{"formula": "alpha-strontium pyrovanadate", "xc": "PBE0", "calculated minimum direct band gap [eV]": 5.93, "volumetric mass density [g/cm³]": 3.97, "measured": "band gap = 2.97 eV (powder, UV-visible absorption edge)"}
{"formula": "LaCu2", "sg": "P6/mmm", "case": "+1.6% uniaxial strain along [0001]", "xc": "PBEsol", "a [Å]": 4.255, "lattice parameter c [Å]": 3.810, "volumetric mass density [g/cm³]": 7.394, "mean nearest-neighbour distance [Å]": 2.674, "min. Cu–1NN distance [Å]": 2.457, "maximum distance from Cu to its first-shell neighbors [Å]": 2.457, "measured": "unstrained LaCu2 (AlB2 type, P6/mmm): a = 4.346, c = 3.807 Å (X-ray powder diffraction)"}
{"formula": "La₂PoI₂", "sg": "R3̄m, rhombohedral", "xc": "r2SCAN+rVV10", "V/N [Å³ per atom]": 39.7}
{"formula": "InAlSe₃", "sg": "Cc, monoclinic", "xc": "HSE06", "calculated minimum direct band gap [eV]": 2.18}
{"formula": "lithium monosilicide", "sg": "I4₁/a, tetragonal", "xc": "r2SCAN+rVV10", "volumetric mass density [g/cm³]": 1.88, "formation energy ΔE_cp relative to the most competing phases [meV per atom]": -9, "cohesive energy [eV atom⁻¹]": 3.43, "measured": "density = 1.852 g/cm³"}
{"formula": "Ti₃AlC", "sg": "Pm3̄m, cubic", "case": "-0.75% (001) biaxial strain", "xc": "r2SCAN", "mean density of states in a window of roughly ±0.2 eV centred on E_F [states/eV per atom]": 0.555, "direction-averaged Drude plasma frequency [eV]": 3.186, "basal-plane Drude plasma energy ħω_p [eV]": 3.132, "Drude plasma energy ħω_p along the c axis [eV]": 3.290, "directionally averaged resistivity–mean free path product [10⁻¹⁶ Ω m²]": 16.19, "basal-plane ρλ [10⁻¹⁶ Ω m²]": 16.69}
{"formula": "Sr₃Co₂O₅Cl₂", "sg": "Immm, orthorhombic", "xc": "PBE", "maximum atomic magnetic moment μ_max [μ_B]": 1.96, "magnetisation μ_0M [T]": 0.00, "Fermi-level spin polarization magnitude [%]": 0.0, "energy by which FM order is favored over the best competing order [meV per magnetic atom]": -91}
{"formula": "calcite lutetium borate", "xc": "PBEsol", "elastic stiffness c33 [GPa]": 171.7, "elastic stiffness c44 [GPa]": 69.28, "ν (Hill average)": 0.314, "polycrystalline P-wave velocity [km/s]": 5.939, "polycrystalline transverse sound velocity [km/s]": 3.093, "Θ_D (elastic) [K]": 460.0}